VRh2Pt [Ama2] by DFT (r2SCAN) → colour CIELAB (L*) 88, colour CIELAB (a*) -1, colour CIELAB (b*) 0.00, colour CIELAB (C*) 1
ordered Hf0.75Ti0.25C [Pm-3m] by isotropic Eliashberg theory in r²SCAN → superconducting temperature by isotropic Eliashberg theory in r2SCAN 0.0 K
SrSn3S4 [Pm] by r²SCAN+rVV10 and r²SCAN → strongest infrared line 164 cm-1, strongest infrared line's intensity 1921 km/mol, total infrared intensity 5234 km/mol, highest polar longitudinal frequency 313 cm-1
AgIn3Sb2Te2 [P-4m2] by r²SCAN+rVV10 → gap slope with pressure 80.7 meV/GPa, calculated gap slope with log volume -3.63 eV, calculated least direct gap slope with log volume -3.63 eV, hydrostatic bulk modulus 45.0 GPa
SnB2ZrS3O3 [P1] by DFT-PBEsol (remark: without LO-TO splitting) → highest zone-center phonon 1283 cm⁻¹
BaAg2SiS4 [I-42m] by MS1 → volume 23.4 Å³ per atom
ordered Hg0.5Cd0.5I2 [P-4m2] by r²SCAN+rVV10 → energy above hull 17 meV/atom, cohesive energy 1.82 eV/atom, density 5.61 g/cm³, formation energy with spin-orbit coupling -0.497 eV/atom
SrCu4Ag [Cmmm] by DFT (r2SCAN) → interband ε2 (3 eV) 6.3, interband ε2 (5 eV) 3.8
SrVMoO6 [P1] by r²SCAN+U → elastic constant (C24) 4.8 GPa, elastic constant (C25) 17.3 GPa, elastic constant (C26) -1.3 GPa, elastic constant (C34) 0.1 GPa, elastic constant (C35) 1.0 GPa, elastic constant (C36) 1.3 GPa
ordered BeTe0.5Se0.5 [I-42d], at T = 300 K by DFT (r2SCAN) → lattice thermal conductivity 42 W/(m K), isotopically pure lattice thermal conductivity 66 W/(m K), lattice thermal conductivity in 100 nm grains 15 W/(m K), lattice thermal diffusivity 25 mm²/s, isochoric heat capacity 1.71 MJ/(m³ K), heat capacity weighted anharmonic linewidth percent of frequency 0.28
Fd-3m La2Zr2O7(110) on R-3m KHoS2(0001) by r²SCAN+rVV10 → work of separation 0.728 J/m², shortest distance across 2.58 Å, interface dipole 2.27 eV
C15H14F2N2O [P21212] by r²SCAN+rVV10 shifted to the HSE06 gap → onset of direct absorption at 1 per μm 5.07 eV, calculated onset above band gap 0.35 eV, onset of direct absorption at 10 per μm 5.45 eV, direct absorption at 589 nm 0.00 per μm, efficiency of an ideal solar cell 0.5 μm thick by direct absorption 0.0 %
NH4CdCl3 [Pnma] by r²SCAN+rVV10 shifted to the HSE06 gap → refractive index at 589 nm (along a) 1.78, refractive index at 589 nm (along b) 1.80, refractive index at 589 nm (along c) 1.79; vs expt.: refractive index = 1.748 (powder, at 589 nm, greatest principal value, grain immersion in white light)
amorphous Ta2O5, Ge on Ta's site, mean over sites by hybrid DFT (HSE06) (remark: this method missed its lab check; a learned potential made the glass; often inside a band) → vertical level above valence band (charge -2 to -3) 4.83 eV, vertical level below conduction band (charge -2 to -3) 0.06 eV
La3Pt4Zn2 [C2/m] by DFT (r2SCAN) → colour CIELAB (L*) 72, colour CIELAB (a*) 5, colour CIELAB (b*) 0.00, colour CIELAB (C*) 5
aluminum nitride by B3LYP (remark: without LO-TO splitting) → highest zone-center phonon 744 cm⁻¹; vs expt.: AlN (F-43m): highest zone-centre phonon = 646 cm⁻¹ (film, infrared spectroscopic ellipsometry)